First-principles data

Sr2LuRuO6 (P21/c) by r²SCAN -> volume 13 Å^3/atom; vs experiment: volume 13.36 Å³/atom (diffraction)
VTe₂ (P6₃mc) by PBEsol+DMFT -> highest long-lived on-site d-electron moment in the paramagnetic (PM) phase 0.923 μ_B, largest unscreened (instantaneous) d-shell local moment 2.108 μ_B, quasiparticle mass enhancement 1/Z 1.889
NaTlO₂ (P6₃/mmc), neutral oxygen vacancy, vs. pure elements, 32 atoms/cell by r²SCAN -> defect formation enthalpy ΔHf 2.5 eV
SiO2 (I-42d), C on O's site by r2SCAN with HSE06 band edges -> (2+/+) thermodynamic transition level above the valence band edge 0.28 eV, (2+/+) thermodynamic transition level below the conduction band edge 7.43 eV, (+/0) thermodynamic transition level above the valence band edge 1.37 eV, (+/0) thermodynamic transition level below the conduction band edge 6.34 eV, (0/-) thermodynamic transition level above the valence band edge 5.41 eV, (0/-) thermodynamic transition level below the conduction band edge 2.30 eV
Ti₂Co₂SnTe (P-4m2), temperature: 300 by r2SCAN+rVV10 -> c-axis lattice thermal conductivity at 300 K from the Boltzmann transport equation with r2SCAN 19.40 W/m-K
SrMnSbF (P4/nmm) by r2SCAN shifted to the HSE06 gap -> calculated optical absorption onset relative to Eg 0.10 eV, direct absorption onset at α = 10 μm⁻¹ 2.45 eV, direct absorption coefficient at 589 nm 4.1 per μm, ideal solar cell efficiency for a 0.5 μm thick absorber with direct absorption only 28.3 %
LiYbW₂O₈ (P2/c) by r²SCAN -> G 44.5 GPa, Young's modulus 116 GPa, negative ratio of transverse to axial strain 0.31, mass density 7.83 g/cm3, bulk modulus −V(∂P/∂V) 96.3 GPa, universal anisotropy 1.1; vs experiment: density 7.89 g/cm³ (single crystal, X-ray density)
P63/mmc Cr2AlC(0001) on R-3m AgInO2(11-20), fit 2 by r2SCAN+rVV10 (remark: this method failed a lab check: work of separation) -> work of separation W_sep 3.06 J m-2
Y₃Sc₂Mg (P4/mmm) by r²SCAN -> magnetic moment per atom 0.0 μB/atom
Mg2CoNb2O8 (C2/c) by r2SCAN+U -> Mg a-axis RMS displacement at 298 K 0.086 Å, square root of the b-axis mean-square displacement of Mg at 298 K 0.072 Å, u_rms of Mg along c at 298 K 0.070 Å, Co a-axis RMS displacement at 298 K 0.081 Å, square root of the b-axis mean-square displacement of Co at 298 K 0.074 Å, u_rms of Co along c at 298 K 0.069 Å
PdAu₁₂Ag₃ (P4/mmm), neutral gold-on-silver antisite defect (site 2 of 2), simulation box of 32 atoms by r²SCAN -> mean radial shift ⟨Δr⟩ of the defect's first neighbours (negative if inward) 0.004 Å, maximum atomic displacement in the host lattice 0.012 Å
Sr₂CoPdO₆ (P-1) by r2SCAN+U -> g(EF) 0.76 per eV per atom
AlPSb (Sb fraction 0.625)/InP heterojunction, (001) orientation, at the in-plane lattice constant of InP by HSE06+SOC -> CBO (InP relative to AlP₀.₃₇₅Sb₀.₆₂₅) -0.485 eV, VBO (AlP₀.₃₇₅Sb₀.₆₂₅ relative to InP) 0.486 eV, calculated energy gap of AlP₀.₃₇₅Sb₀.₆₂₅ 1.383 eV, calculated energy gap of InP 1.384 eV
Rb₂MoS₃ (P-1) by r2SCAN+rVV10 shifted to the HSE06 gap -> calculated optical absorption onset relative to Eg 0.09 eV, direct absorption onset at α = 10 μm⁻¹ 1.49 eV, direct absorption coefficient at 589 nm 2.5 per μm, ideal solar cell efficiency for a 0.5 μm thick absorber with direct absorption only 28.0 %
AlN (P4₂/mnm), +2% (110) biaxial strain, out-of-plane dimension fixed by TASK -> calculated VBM–CBM gap 5.2 eV; vs experiment: unstrained AlN (hexagonal): band gap 6.2 eV (300 K, direct)
In₃AlAsP₃ (Pmm2) by r²SCAN -> volume 25 Å^3/atom
argentojarosite (AgFe₃(SO₄)₂(OH)₆) by r2SCAN+U and HSE06 -> frequency of the most intense IR-active phonon 3525 1/cm, maximum IR mode intensity 4970 km/mol, total infrared absorption intensity 22784 km/mol, frequency of the highest polar LO mode 3588 1/cm
AgCu₃Au₃ (I4mm) by EAM (force field) -> incompressibility 135 GPa
NbZnGaAl (I-4m2) by r²SCAN -> real relative permittivity (n² − k²) at 633 nm 12, imaginary part of the dielectric function at 633 nm 19
Mg₅I₂O₁₂ (P1) by r²SCAN -> ΔE_hull 0.0 meV atom⁻¹, E_coh per atom 4.13 eV per atom, mass density 4.61 g/cm3, DFT+SOC formation energy -1.740 eV per atom
Pb₄Zr₃TiO₁₂ (Cm) by r²SCAN -> frequency of the most intense IR-active phonon 265 1/cm, maximum IR mode intensity 2504 km/mol, total infrared absorption intensity 28512 km/mol, frequency of the highest polar LO mode 779 1/cm
AgCuCl₆ (R-3), P = 1.5 GPa by MS2 -> DOS within ~0.2 eV of EF 0.647 states/eV per atom
Na₂CeUS₄ (P2/m) by r²SCAN -> size of the spin moment per cerium atom with spin-orbit interaction included 1.04 μ_B, size of the spin moment per uranium atom with spin-orbit interaction included 2.40 μ_B, total ms (with SOC) 3.88 μB per formula unit
cubic BP(111)B/hexagonal WSe₂(0001) stack by r2SCAN+rVV10 -> work of separation W_sep 0.435 J m-2, shortest film–substrate distance 3.45 Å, interface dipole potential step ΔV 0.599 eV